{"compound": "RbHo2Cu3S5 (rubidium holmium copper sulfide)", "space_group": "Cmcm, No. 63", "measured": "volume 20.47 Å³/atom (153 K, diffraction)", "method": "r2SCAN meta-GGA", "volume [Å³/atom]": 20.3}
{"compound": "Cu3O (copper oxide)", "space_group": "P-31m, No. 162", "system": "at 12 GPa", "method": "r2SCAN meta-GGA", "volume [Å³/atom]": 10.0}
{"compound": "Ir2PtAl3 intermetallic", "space_group": "P4/mmm, No. 123", "method": "HSE12", "volume [Å³/atom]": 13.7}
{"compound": "VCrMnGe (vanadium chromium manganese germanide)", "space_group": "F-43m, No. 216", "method": "r2SCAN meta-GGA", "volume [Å³/atom]": 12.4}